First-principles data

crystal; space group; system; functional; result; expt.
3R-CuAlO2; -; +1.6% uniaxial strain along [11-20]; DFT-r2SCAN; "lowest zone-centre optic mode frequency (negative when imaginary) 158.0 1/cm; orientationally averaged electronic relative permittivity εr,∞ 5.213; long-wavelength refractive index n∞ averaged over polarisation directions 2.283"; unstrained CuAlO2 (R-3m): electronic permittivity 3.6 (single crystal, along c, refractive index from interference fringes)
Sr3AsClBr2; No. 123; -; DFT-HSE06; lowest zone-centre optic mode frequency (negative when imaginary) 32.41 1/cm; -
Zr5Cd; No. 65; -; DFT-r2SCAN; lowest zone-centre optic mode frequency (negative when imaginary) 100.6 1/cm; -
AcScSeO6; No. 149; on the lattice of AcScTeO6; DFT-PBEsol; "lowest zone-centre optic mode frequency (negative when imaginary) 94.37 1/cm; orientationally averaged electronic relative permittivity εr,∞ 4.206; long-wavelength refractive index n∞ averaged over polarisation directions 2.051; Δn (ne − no) -0.151"; -
NbRuCo2; P4/mmm; -; DFT-HSE06; lowest zone-centre optic mode frequency (negative when imaginary) 178.8 1/cm; -
WNi3Cu2; P4/mmm; -; PET-OMat-S (machine-learned potential); lowest zone-centre optic mode frequency (negative when imaginary) 94.27 1/cm; -
MoCl6; No. 162; at 2 GPa; PET-OMAD-S+D3(BJ) (machine-learned potential); lowest zone-centre optic mode frequency (negative when imaginary) 96.15 1/cm; -
Ba2CdWO6; No. 87; at 2 GPa; DFT-HSE06; lowest zone-centre optic mode frequency (negative when imaginary) 35.35 1/cm; -
KLaO2; No. 194; -; DFT-PBEsol; "lowest zone-centre optic mode frequency (negative when imaginary) 35.56 1/cm; orientationally averaged electronic relative permittivity εr,∞ 3.754; long-wavelength refractive index n∞ averaged over polarisation directions 1.938; Δn (ne − no) -0.214"; -
ScLuO3; No. 187; -; SevenNet-l3i5 (machine-learned potential); lowest zone-centre optic mode frequency (negative when imaginary) 135.5 1/cm; -
Tl2GeClBr3; No. 71; -; MACE-MPA-0 (machine-learned potential); lowest zone-centre optic mode frequency (negative when imaginary) -118.0 1/cm; -
NbMo4Si; Amm2; +2% uniaxial strain along [001]; DFT-HSE06; lowest zone-centre optic mode frequency (negative when imaginary) 111.3 1/cm; -
Cu2PS4; No. 121; -1.2% biaxial strain in the (001) plane; DFT-r2SCAN; lowest zone-centre optic mode frequency (negative when imaginary) 92.12 1/cm; -
Rh4NiRuAl6; I4/mmm; -; PET-OMat-S (machine-learned potential); lowest zone-centre optic mode frequency (negative when imaginary) 114.6 1/cm; -
BeLiVO4; No. 82; -; DFT-r2SCAN; "lowest zone-centre optic mode frequency (negative when imaginary) 227.8 1/cm; orientationally averaged electronic relative permittivity εr,∞ 3.352; long-wavelength refractive index n∞ averaged over polarisation directions 1.831; Δn (ne − no) -0.013"; -
KSr2SbO; P4/mmm; -; vdW-DF-C09; lowest zone-centre optic mode frequency (negative when imaginary) 62.51 1/cm; -